Calculations on AsPS4 [P-1] with DFT-HSE06 yield a calculated band gap of 3.11 eV. Calculations on CaCu7O12 [Im-3] with DFT-r2SCAN yield a calculated band gap of 0.00 eV. With DFT-PBEsol, we obtain for the (001) surface of TaNiGe [Pnma] (14.2 Å film) a calculated band gap of 0.00 eV. Calculations on Bi5Ti2Ta15Nb2O54 [P1] with r2SCANh yield a calculated band gap of 3.38 eV. With r2SCAN0, we obtain for AgCuCdSiS4 [I-4] (remark: doubtful: the cell isn't fully relaxed) a calculated band gap of 3.13 eV. With sX-LDA, we obtain for ZrSn2S5Se [P3m1] a calculated band gap of 1.13 eV. Calculations on the strontium zinc antimonide SrZnSb [C2/m] with DFT-HSE06 yield a calculated band gap of 0.72 eV. With DFT-r2SCAN, we obtain for the titanium chromium silicide Ti2CrSi2 [P4/mbm] a calculated band gap of 0.00 eV. With r2SCAN+rVV10, we obtain for CdAt [P-3m1] a calculated band gap of 1.22 eV. Calculations on La4PbAsTe2 [P2/m] with DFT-r2SCAN yield a calculated band gap of 0.00 eV. With DFT-HSE06, we obtain for AgGaTeSe [I2_12_12_1] a calculated band gap of 1.33 eV. With DFT-HSE06, we obtain for LiMn2(PO4)2·2H2O [P1] a calculated band gap of 2.30 eV. With r2SCAN0, we obtain for orthorhombic perovskite AgNbO3 [Pbcm] (at the r2SCAN geometry) a calculated band gap of 4.18 eV. As measured, it has a band gap of 2.8 eV (polycrystal, UV-vis absorption). Calculations on Ag2Co2GeO6 [C2/m] with DFT-HSE06 yield a calculated band gap of 3.00 eV. With DFT-r2SCAN, we obtain for Ni2Ge [P4/nmm] a calculated band gap of 0.00 eV. Calculations on MgZrIrIn intermetallic [F-43m] with DFT-HSE06 yield a calculated band gap of 1.11 eV. Calculations on the copper scandium sulfide CuSc5S8 [F-43m] with DFT-HSE06 yield a calculated band gap of 2.10 eV. Calculations on Rh2Te3 [R-3c] with DFT-HSE06 yield a calculated band gap of 0.00 eV. With AM05, we obtain for Ti4Al2Sn5Ge [Cm] a calculated band gap of 0.00 eV. With DFT-r2SCAN, we obtain for the strontium lithium phosphide SrLiP [P6_3/mmc] a calculated band gap of 1.76 eV. With DFT-HSE06, we obtain for the magnesium zinc oxide Mg5Zn3O8 [Pm] a calculated band gap of 3.96 eV. Calculations on the molybdenum vanadium rhenium sulfide Mo2VReS8 [Imm2] with DFT (LDA) yield a calculated band gap of 0.52 eV. Calculations on Fe2Si2O7 [P2_1/c] with DFT-HSE06 yield a calculated band gap of 4.23 eV. Calculations on Ru2Co3Al5 intermetallic [P4/mmm] with HSEsol yield a calculated band gap of 0.00 eV.